Calculated properties

Q: What does r2SCAN give for Mg3Pt2In [Cmmm, orthorhombic]?
A: The Fermi-level density of states is 0.30 per eV per atom.

Task: estimate the r2SCAN result for LaYPd2Ga2 [P-3m1, trigonal].
Answer: EFG tensor eigenvalue V_zz for Pd 13.8 ×10²¹ V/m², asymmetry parameter of the electric field gradient at Pd 0.00, Pd NQCC (absolute value) 220 MHz, max. NQR freq. (Pd) 66.0 MHz, EFG tensor eigenvalue V_zz for Ga 14.1 ×10²¹ V/m² and asymmetry parameter of the electric field gradient at Ga 0.00

Task: estimate the r2SCAN result for double perovskite Sr2InReO6.
Answer: EFG tensor eigenvalue V_zz for Sr 4.48 ×10²¹ V/m², asymmetry parameter of the electric field gradient at Sr 0.81, Sr NQCC (absolute value) 33.0 MHz, max. NQR freq. (Sr) 5.20 MHz, EFG tensor eigenvalue V_zz for In -5.48 ×10²¹ V/m² and asymmetry parameter of the electric field gradient at In 0.36

Task: estimate the r2SCAN result for a Mn2CoAl(111) slab [F-43m, cubic] (Mn-terminated, with Al beneath).
Answer: WF 3.25 eV

Task: estimate the r2SCAN result for LaYSc2 [Cmmm, orthorhombic].
Answer: n(La 5d) per atom summed over filled states 2.9, occupied La 5d band center relative to the Fermi level -1.01 eV, n(La 4f) per atom summed over filled states 0.1, occupied La 4f band center relative to the Fermi level -0.41 eV, n(Y 4d) per atom summed over filled states 2.2 and occupied Y 4d band center relative to the Fermi level -0.89 eV

Task: estimate the r2SCAN+rVV10 result for C10H10Br8N2Sn [P-1].
Answer: n(Sn 5p) per atom summed over filled states 1.3, tin 5p band centre (filled states only, valence band top at zero) -2.93 eV, n(C 2p) per atom summed over filled states 2.8, carbon 2p band centre (filled states only, valence band top at zero) -5.37 eV, n(Br 4p) per atom summed over filled states 5.3 and bromine 4p band centre (filled states only, valence band top at zero) -1.33 eV

Task: estimate the GFN1-xTB (tight binding) result for ZrS3 [Cmcm, orthorhombic] (remark: doubtful: it relaxed to a cell whose proportions differ from the given one's by over 8%).
Answer: hole eff. mass (directional harmonic avg.) 1.706 m_e
Experimentally, ZrS3 (P21/m) has a hole mass of 0.49 m_e (along a, nano-ARPES).

Q: What does r2SCAN give for La3Rh2CuIn3 [P-62m, hexagonal]?
A: The absorption cross section per unit volume of a small sphere in water from 400 to 700 nm is 16 μm²/μm³ and the absorption cross section per unit volume of a small sphere in water from 700 to 1350 nm is 5.3 μm²/μm³.

Q: What does r2SCAN give for MgCo4Ge6 [I-42m]?
A: The average Bader volume of Mg is 6.1 Å3, the average Bader volume of Co is 12.9 Å3 and the average Bader volume of Ge is 17.0 Å3.

Q: What does r2SCAN+rVV10 give for C-Si-H glass (31 at.% Si and 29 at.% H, balance C, ρ = 1.736 g/cm³) (remark: a learned potential made the glass; this method failed its lab check; its conductivities tend to be low)?
A: The Allen–Feldman κ at 100 K is 0.253 W/m-K, the Allen–Feldman κ at 150 K is 0.375 W/m-K, the Allen–Feldman κ at 200 K is 0.466 W/m-K, the Allen–Feldman κ at 250 K is 0.531 W/m-K, the Allen–Feldman κ at 400 K is 0.641 W/m-K and the Allen–Feldman κ at 500 K is 0.677 W/m-K.

Q: What does r2SCAN give for Zr2Mn3Ni4 [C2/m, monoclinic]?
A: The N_4d(E_F) of Zr in states/(eV·Zr atom) is 0.86, the N_3d(E_F) of Mn in states/(eV·Mn atom) is 0.57 and the N_3d(E_F) of Ni in states/(eV·Ni atom) is 0.44.

Task: estimate the r2SCAN result for Pb2CdSnTe4 [R-3m].
Answer: softest optical mode frequency at q = 0 (negative if unstable) 22.16 cm-1

Task: estimate the HSE06 result for a substitutional In impurity at the Hf site in Al–Hf–O glass (25 at.% Al, 12.5 at.% Hf and 62.5 at.% O) (mean over sites) (remark: this method missed its lab check; a learned potential made the glass; only 1 of 6 sites gave a value).
Answer: vertical transition level (-1 → 0) relative to the valence band maximum 0.01 eV, energy separation from the vertical -1 → 0 level up to the conduction band edge 5.88 eV, vertical transition level (-1 → -2) relative to the valence band maximum 6.14 eV and energy separation from the vertical -1 → -2 level up to the conduction band edge -0.63 eV

Task: estimate the r2SCAN result for TiPtGa [P63/mmc, hexagonal].
Answer: B_0 170 GPa

Task: estimate the MACE-MPA-0 (machine-learned potential) result for Au3SbSeTe3 [R3m, rhombohedral] (remark: without LO-TO splitting).
Answer: highest-frequency Γ mode without LO–TO splitting 155 cm-1

Q: What does HSE12 give for the (001) surface of Sc2W2C3 [C2/m] (15.5 Å film)?
A: The WF is 4.49 eV.

Task: estimate the r2SCAN+rVV10 result for YCuBi2 [P4/nmm].
Answer: perceptual lightness L* 79, a* value 0.00, colour coordinate b* -3 and C* 3

Task: estimate the SCAN result for AgAl3 [Pmmm, orthorhombic].
Answer: near-Fermi-level density of states (DOS, window half-width ≈ 0.2 eV) 0.315 states/eV per atom

Q: What does r2SCAN+U give for MnSnO3 [R3c, rhombohedral]?
A: The manganese phonon band centre is 195 cm-1, the tin phonon band centre is 210 cm-1 and the oxygen phonon band centre is 428 cm-1.

Q: What does r2SCAN+rVV10 give for W7MoSe16 [P-6m2, hexagonal]?
A: The bulk modulus divided by modulus of rigidity is 1.38, the longitudinal sound velocity is 3.39 km s⁻¹, the transverse acoustic velocity is 2.06 km s⁻¹, the average sound speed v_avg is 2.28 km s⁻¹, the θ_D is 247 K and the minimal lattice thermal conductivity (k_min) is 0.55 W/m-K.

Q: What does MACE-MPA-0 (machine-learned potential) give for BaCu2O3 [Cmmm, orthorhombic]?
A: The formation enthalpy is -1.41 eV per atom.

Q: What does r2SCAN give for HfTiNb [C2/m, monoclinic]?
A: The reflectance (λ = 450 nm) is 51 %, the reflectance (λ = 550 nm) is 53 %, the reflectance (λ = 633 nm) is 58 % and the reflectance (λ = 650 nm) is 59 %.

Q: What does HSE06 give for SrCaNI [P63mc, hexagonal]?
A: The theoretical electronic band gap is 3.09 eV.

Q: What does r2SCAN+U give for orthorhombic perovskite LuCoO3?
A: The Co NQCC (absolute value) is 17.0 MHz and the max. NQR freq. (Co) is 3.25 MHz.